Computed values

Formula; Symmetry; System; Method; Remark; Result; measured
Li3BiS3; R-3; -; r²SCAN; -; electron band mass 0.88 m₀; -
Sr4SnTe5; I4; -; r2SCAN+rVV10; -; "strontium electric field gradient (Vzz) 0.61 ×10²¹ V/m²; asymmetry parameter η of the Sr EFG tensor 0.56; unsigned quadrupole coupling constant (QCC) of Sr 4.50 MHz; highest nuclear quadrupole resonance frequency of strontium 0.731 MHz; tin electric field gradient (Vzz) -7.10 ×10²¹ V/m²; asymmetry parameter η of the Sn EFG tensor 0.00"; -
La3CoSiS7; P63; -; r2SCAN shifted to the HSE06 gap; -; "n(E ⊥ c) at 589 nm 2.68; index of refraction for c-polarized light (589 nm) 2.65"; -
SrLaNi4Si2; P-6m2; -; r²SCAN; metallic, and in good metals electrons carry most of the heat; "ratio of bulk to shear moduli (K/G) 2.39; longitudinal elastic wave velocity (vl) 5.00 km s⁻¹; transverse elastic wave velocity vt 2.59 km s⁻¹; vm 2.90 km s⁻¹; Debye temp. 330 K; glass limit of κ_lat 0.83 W/(m·K)"; -
Sc4CoPt2; R-3m; -; r²SCAN; -; "normalized volume derivative of the magnetic moment, (V/M)(dM/dV) 2.22; hydrostatic bulk modulus 111 GPa"; -
CoV; Pm-3m; -; WC; -; "mean density of states in a window of roughly ±0.4 eV centred on EF 1.185 states/eV per atom; spin polarization near the Fermi level 50.75 %; largest local spin magnetic moment μ_spin 1.228 μB"; -
Ti5Ta5Ge6; Amm2; -; r²SCAN; -; "3d orbital population per Ti atom (occupied states) 3.0; band center ε_3d − EF of occupied Ti states -1.78 eV; 5d orbital population per Ta atom (occupied states) 4.1; band center ε_5d − EF of occupied Ta states -2.34 eV; 4s orbital population per Ge atom (occupied states) 1.3; band center ε_4s − EF of occupied Ge states -9.54 eV"; -
ScB4As5; I-4; -; PET-MAD-S 1.6+D3(BJ) (machine-learned potential); -; cell volume per atom 15.9 Å3/atom; -
Ag2GaSnTe4; Fmm2; -; r2SCAN+rVV10; -; K0 40 GPa; -
CsCdAuS2; Cmme; -; r2SCAN+rVV10; -; splitting of the top two valence bands 0.15 eV; -
Ba2IrCu; R3m; biaxial ε∥ = +0.75%, (0001) plane; r²SCAN; -; strain perpendicular to the (0001) plane -0.297 %; -
Cd2Sn3O8; C2/m; -; PBE0; -; calculated minimum direct energy gap 3.572 eV; -
Na2CaP2O7; P-1; -; r²SCAN; -; "⟨V_Bader⟩(Na) 8.9 Å3; ⟨V_Bader⟩(Ca) 12.1 Å3; ⟨V_Bader⟩(P) 2.8 Å3; ⟨V_Bader⟩(O) 17.2 Å3"; -
FeS; Cmme; -; r2SCAN+rVV10; -; "linear pressure coefficient of Eg -61.7 meV/GPa; calculated hydrostatic deformation potential of the gap (dE_g/dlnV) 1.62 eV; calculated dE_g^dir/d ln V 1.38 eV; normalized volume derivative of the magnetic moment, (V/M)(dM/dV) 0.21; hydrostatic bulk modulus 26.3 GPa"; FeS (P-62c): bulk modulus 73 GPa (300 K, compression data)
Y2RhIrGa; Imm2; -; r²SCAN; -; "yttrium electric field gradient (Vzz) -6.37 ×10²¹ V/m²; asymmetry parameter η of the Y EFG tensor 0.48; rhodium electric field gradient (Vzz) -16.3 ×10²¹ V/m²; asymmetry parameter η of the Rh EFG tensor 0.82; gallium electric field gradient (Vzz) 12.6 ×10²¹ V/m²; asymmetry parameter η of the Ga EFG tensor 0.58"; -
Cs3YU2Se6; C2/m; -; HSE; -; calculated bandgap energy 1.10 eV; -
Cs2SrNb2O7; C2/m; -; r²SCAN; -; "E_hull 0.0 meV per atom; cohesive energy per atom 5.83 eV per atom; mass density 5.54 g/cm^3"; -
RbYbBr3; Pnma; -; HSE; -; "high-frequency relative permittivity 3.00; n 1.73; optical birefringence 0.009; reflectance R (hν < Eg) 0.072; αel 16.2 Å³ per formula unit"; -
AlP; P42/mnm; biaxial ε∥ = -1.5%, (100) plane; r2SCAN+D3(BJ)-ATM; -; "softest optical mode frequency at q = 0 (negative if unstable) 49.81 cm⁻¹; average high-frequency dielectric constant 7.145; directionally averaged long-wavelength refractive index 2.673"; "unstrained AlP (F-43m): electronic permittivity 7.54; unstrained AlP (zincblende, F-43m): refractive index 3 (298 K)"
Sn2Nb2O7; C2/m; -; r²SCAN; -; "cell parameter a 8.042 Å; unit-cell edge length b 7.209 Å; cell length c 5.434 Å; mass density 5.655 g/cm^3; average nearest-neighbour interatomic distance 1.927 Å; interaxial angle β in the conventional cell 93.94 deg"; -
CaIrGaSn; Cmc21; -; r²SCAN; -; "bandwidth of hyperbolic dispersion 0.00 eV; average interband ε₂ between 800 and 2500 nm 28"; -
C20H20S2; P-1; -; r2SCAN+rVV10; -; mh* (∥ a) 1.6 m₀; -
Sr2GeSe4; Ama2; Al on Ge's site, in the growth that favours it most; r2SCAN+rVV10 with HSE06 band edges; -; defect formation energy at mid-gap 0.48 eV; -
Tl3Mg2ZnF9; P-3m1; -; r²SCAN; -; "hole effective mass mh* in the (001) plane 1.9 m₀; mh* (∥ c) 1.9 m₀"; -
BaH2P2O6·2H2O; C2221; -; r2SCAN shifted to the HSE06 gap; -; "static refractive index n(0) 1.62; high-frequency relative permittivity 2.62; real part of the complex refractive index at 589 nm 1.63; Δn(λ → ∞) 0.035; 589 nm birefringence 0.034; Abbe number Vd 65"; -
Y2CrTiO6; P21/c; -; r2SCAN+U; -; K0 200 GPa; -
HfCo2Cu; P4/mmm; -; r²SCAN; -; "reflectance (λ = 450 nm) 55 %; reflectance (λ = 550 nm) 61 %; reflectance (λ = 633 nm) 62 %; reflectance (λ = 650 nm) 61 %"; -
Cr2AlC(10-10) with a Hf2Ge(101) overlayer; -; -; r2SCAN+rVV10; -; "work of interfacial separation 2.56 J m-2; shortest interatomic distance across the interface 2.33 Å; work function difference (Hf2Ge minus Cr2AlC) -0.864 eV"; -
amorphous In0.58Si0.25Mg0.17O1.54; -; -; r2SCAN+rVV10; a learned potential made the glass; ρ 5.31 g/cm^3; -
NbPdPt; Cmcm; -; r²SCAN; -; "Nb-4d N(EF) per eV per Nb atom 0.75; Pd-4d N(EF) per eV per Pd atom 0.22; Pt-5d N(EF) per eV per Pt atom 0.21"; -
La6SiAs2Se3; C2/m; -; r2SCAN+rVV10; -; "bandwidth of hyperbolic dispersion 0.00 eV; average interband ε₂ between 800 and 2500 nm 2.3"; -
AgC3O5N5; P21/c; -; r²SCAN; -; "silver electric field gradient (Vzz) 6.31 ×10²¹ V/m²; asymmetry parameter η of the Ag EFG tensor 0.71"; -